Computed values

cesium indium sulfide Cs$_3$InS$_3$ [C2/m]
functional: r2SCAN+rVV10
isochoric heat capacity (50 K): 91.7 J/(mol K)
isochoric heat capacity (100 K): 132.3 J/(mol K)
isochoric heat capacity (200 K): 158.9 J/(mol K)
isochoric heat capacity (298 K): 167.3 J/(mol K)
isochoric heat capacity (600 K): 172.9 J/(mol K)
isochoric heat capacity (1000 K): 173.6 J/(mol K)

potassium rhenium fluoride KReF$_8$ [P4/nmm]
functional: DFT-r2SCAN
isochoric heat capacity (50 K): 65 J/(mol K)
isochoric heat capacity (100 K): 99 J/(mol K)
isochoric heat capacity (200 K): 160 J/(mol K)
isochoric heat capacity (298 K): 196 J/(mol K)
isochoric heat capacity (600 K): 233 J/(mol K)
isochoric heat capacity (1000 K): 243 J/(mol K)

L12 NbZn$_3$
functional: DFT-r2SCAN
isochoric heat capacity (50 K): 24.4 J/(mol K)
isochoric heat capacity (100 K): 63.6 J/(mol K)
isochoric heat capacity (200 K): 88.0 J/(mol K)
isochoric heat capacity (298 K): 94.4 J/(mol K)
isochoric heat capacity (600 K): 98.4 J/(mol K)
isochoric heat capacity (1000 K): 99.2 J/(mol K)

cesium gadolinium telluride CsGdTe$_4$ [P4/nbm]
functional: r2SCAN+rVV10
isochoric heat capacity (50 K): 90.6 J/(mol K)
isochoric heat capacity (100 K): 128.4 J/(mol K)
isochoric heat capacity (200 K): 144.0 J/(mol K)
isochoric heat capacity (298 K): 147.0 J/(mol K)
isochoric heat capacity (600 K): 148.8 J/(mol K)
isochoric heat capacity (1000 K): 149.4 J/(mol K)

potassium chromium disulfide (KCrS$_2$) [R-3m]
functional: DFT-r2SCAN
isochoric heat capacity (50 K): 16.8 J/(mol K)
isochoric heat capacity (100 K): 49.6 J/(mol K)
isochoric heat capacity (200 K): 81.2 J/(mol K)
isochoric heat capacity (298 K): 90.4 J/(mol K)
isochoric heat capacity (600 K): 97.2 J/(mol K)
isochoric heat capacity (1000 K): 98.8 J/(mol K)

cesium calcium hydride Cs$_2$CaH$_4$ [I4/mmm]
functional: DFT-r2SCAN
isochoric heat capacity (50 K): 48.3 J/(mol K)
isochoric heat capacity (100 K): 67.2 J/(mol K)
isochoric heat capacity (200 K): 96.6 J/(mol K)
isochoric heat capacity (298 K): 120.4 J/(mol K)
isochoric heat capacity (600 K): 154.0 J/(mol K)
isochoric heat capacity (1000 K): 165.9 J/(mol K)

strontium manganese germanide SrMnGe [P4/nmm]
functional: r2SCAN+rVV10
isochoric heat capacity (50 K): 25.8 J/(mol K)
isochoric heat capacity (100 K): 53.4 J/(mol K)
isochoric heat capacity (200 K): 68.4 J/(mol K)
isochoric heat capacity (298 K): 71.7 J/(mol K)
isochoric heat capacity (600 K): 74.1 J/(mol K)
isochoric heat capacity (1000 K): 74.7 J/(mol K)

half-Heusler CoHfSb [F-43m]
functional: DFT-r2SCAN
isochoric heat capacity (50 K): 18.0 J/(mol K)
isochoric heat capacity (100 K): 45.6 J/(mol K)
isochoric heat capacity (200 K): 65.1 J/(mol K)
isochoric heat capacity (298 K): 70.2 J/(mol K)
isochoric heat capacity (600 K): 73.5 J/(mol K)
isochoric heat capacity (1000 K): 74.4 J/(mol K)

zirconium oxide (ZrO$_2$) [Pnma]
functional: DFT-r2SCAN
isochoric heat capacity (50 K): 5.4 J/(mol K)
isochoric heat capacity (100 K): 19.2 J/(mol K)
isochoric heat capacity (200 K): 42.6 J/(mol K)
isochoric heat capacity (298 K): 55.8 J/(mol K)
isochoric heat capacity (600 K): 69.0 J/(mol K)
isochoric heat capacity (1000 K): 72.6 J/(mol K)
experimental value: ZrO2 (α, monoclinic, P21/c): heat capacity = 13.43 cal/(mol K) (single crystal, 298.15 K)

iron(II) aluminate (FeAl$_2$O$_4$) [I4$_1$/amd]
functional: r2SCAN+U
isochoric heat capacity (50 K): 7.7 J/(mol K)
isochoric heat capacity (100 K): 31.5 J/(mol K)
isochoric heat capacity (200 K): 85.4 J/(mol K)
isochoric heat capacity (298 K): 119.7 J/(mol K)
isochoric heat capacity (600 K): 157.5 J/(mol K)
isochoric heat capacity (1000 K): 168.0 J/(mol K)
experimental value: FeAl2O4 (spinel, Fd-3m): heat capacity = 123.5 J/(mol K) (298.16 K)

Au$_2$CuPS$_4$ [P1]
functional: DFT-r2SCAN
isochoric heat capacity (50 K): 67.2 J/(mol K)
isochoric heat capacity (100 K): 111.2 J/(mol K)
isochoric heat capacity (200 K): 158.4 J/(mol K)
isochoric heat capacity (298 K): 177.6 J/(mol K)
isochoric heat capacity (600 K): 193.6 J/(mol K)
isochoric heat capacity (1000 K): 197.6 J/(mol K)

yttrium niobium oxide Y$_5$Nb$_2$O$_{12}$ [C2/m]
functional: DFT-r2SCAN
isochoric heat capacity (50 K): 48 J/(mol K)
isochoric heat capacity (100 K): 148 J/(mol K)
isochoric heat capacity (200 K): 300 J/(mol K)
isochoric heat capacity (298 K): 374 J/(mol K)
isochoric heat capacity (600 K): 445 J/(mol K)
isochoric heat capacity (1000 K): 462 J/(mol K)

WAlB [Cmcm]
functional: DFT-r2SCAN
isochoric heat capacity (50 K): 6.9 J/(mol K)
isochoric heat capacity (100 K): 22.8 J/(mol K)
isochoric heat capacity (200 K): 45.3 J/(mol K)
isochoric heat capacity (298 K): 57.3 J/(mol K)
isochoric heat capacity (600 K): 69.6 J/(mol K)
isochoric heat capacity (1000 K): 72.9 J/(mol K)

iodine dioxide fluoride (IO$_2$F) [P2$_1$2$_1$2$_1$]
functional: r2SCAN+rVV10
isochoric heat capacity (50 K): 18.4 J/(mol K)
isochoric heat capacity (100 K): 40.8 J/(mol K)
isochoric heat capacity (200 K): 66.0 J/(mol K)
isochoric heat capacity (298 K): 78.8 J/(mol K)
isochoric heat capacity (600 K): 92.8 J/(mol K)
isochoric heat capacity (1000 K): 97.2 J/(mol K)

gadolinium scandium sulfide GdScS$_3$ [Pnma]
functional: DFT-r2SCAN
isochoric heat capacity (50 K): 28.5 J/(mol K)
isochoric heat capacity (100 K): 67.0 J/(mol K)
isochoric heat capacity (200 K): 103.0 J/(mol K)
isochoric heat capacity (298 K): 114.0 J/(mol K)
isochoric heat capacity (600 K): 122.0 J/(mol K)
isochoric heat capacity (1000 K): 123.5 J/(mol K)

O$_4$SeSn [Ima2]
functional: DFT-r2SCAN
isochoric heat capacity (50 K): 23.4 J/(mol K)
isochoric heat capacity (100 K): 52.8 J/(mol K)
isochoric heat capacity (200 K): 90.6 J/(mol K)
isochoric heat capacity (298 K): 112.2 J/(mol K)
isochoric heat capacity (600 K): 136.8 J/(mol K)
isochoric heat capacity (1000 K): 144.6 J/(mol K)

lithium gallium silicide LiGaSi [F-43m]
functional: DFT-r2SCAN
isochoric heat capacity (50 K): 11.1 J/(mol K)
isochoric heat capacity (100 K): 30.3 J/(mol K)
isochoric heat capacity (200 K): 55.8 J/(mol K)
isochoric heat capacity (298 K): 65.1 J/(mol K)
isochoric heat capacity (600 K): 72.3 J/(mol K)
isochoric heat capacity (1000 K): 73.8 J/(mol K)

silver copper palladium fluoride AgCuPdF$_6$ [P4$_2$nm]
functional: DFT-r2SCAN
isochoric heat capacity (50 K): 47.7 J/(mol K)
isochoric heat capacity (100 K): 112.5 J/(mol K)
isochoric heat capacity (200 K): 177.3 J/(mol K)
isochoric heat capacity (298 K): 200.7 J/(mol K)
isochoric heat capacity (600 K): 217.8 J/(mol K)
isochoric heat capacity (1000 K): 222.3 J/(mol K)

barium strontium molybdenum oxide BaSrMo$_2$O$_8$ [I-4m2]
functional: DFT-r2SCAN
isochoric heat capacity (50 K): 68 J/(mol K)
isochoric heat capacity (100 K): 134 J/(mol K)
isochoric heat capacity (200 K): 199 J/(mol K)
isochoric heat capacity (298 K): 232 J/(mol K)
isochoric heat capacity (600 K): 275 J/(mol K)
isochoric heat capacity (1000 K): 289 J/(mol K)

barium palladium tungsten oxide BaPdWO$_6$ [P312]
functional: DFT-r2SCAN
isochoric heat capacity (50 K): 38.7 J/(mol K)
isochoric heat capacity (100 K): 78.3 J/(mol K)
isochoric heat capacity (200 K): 135.9 J/(mol K)
isochoric heat capacity (298 K): 171.0 J/(mol K)
isochoric heat capacity (600 K): 207.9 J/(mol K)
isochoric heat capacity (1000 K): 217.8 J/(mol K)

monoclinic Cu$_2$S$_3$Si
functional: DFT-r2SCAN
isochoric heat capacity (50 K): 34.2 J/(mol K)
isochoric heat capacity (100 K): 71.4 J/(mol K)
isochoric heat capacity (200 K): 113.4 J/(mol K)
isochoric heat capacity (298 K): 130.2 J/(mol K)
isochoric heat capacity (600 K): 144.0 J/(mol K)
isochoric heat capacity (1000 K): 147.6 J/(mol K)

ScHBrCl [P63mc]
functional: r2SCAN+rVV10
isochoric heat capacity (50 K): 16.4 J/(mol K)
isochoric heat capacity (100 K): 43.2 J/(mol K)
isochoric heat capacity (200 K): 64.4 J/(mol K)
isochoric heat capacity (298 K): 72.8 J/(mol K)
isochoric heat capacity (600 K): 87.6 J/(mol K)
isochoric heat capacity (1000 K): 94.4 J/(mol K)

Ag$_2$HgS$_2$Se$_2$Si [C2]
functional: DFT-r2SCAN
isochoric heat capacity (50 K): 82.4 J/(mol K)
isochoric heat capacity (100 K): 129.6 J/(mol K)
isochoric heat capacity (200 K): 169.6 J/(mol K)
isochoric heat capacity (298 K): 184.0 J/(mol K)
isochoric heat capacity (600 K): 195.2 J/(mol K)
isochoric heat capacity (1000 K): 197.6 J/(mol K)

potassium bromide (KBr) [Pm-3m]
functional: r2SCAN+rVV10
isochoric heat capacity (50 K): 29.0 J/(mol K)
isochoric heat capacity (100 K): 42.8 J/(mol K)
isochoric heat capacity (200 K): 48.0 J/(mol K)
isochoric heat capacity (298 K): 49.0 J/(mol K)
isochoric heat capacity (600 K): 49.6 J/(mol K)
isochoric heat capacity (1000 K): 49.8 J/(mol K)
experimental value: KBr (Fm-3m): heat capacity = 52.3 J/(mol K) (300 K)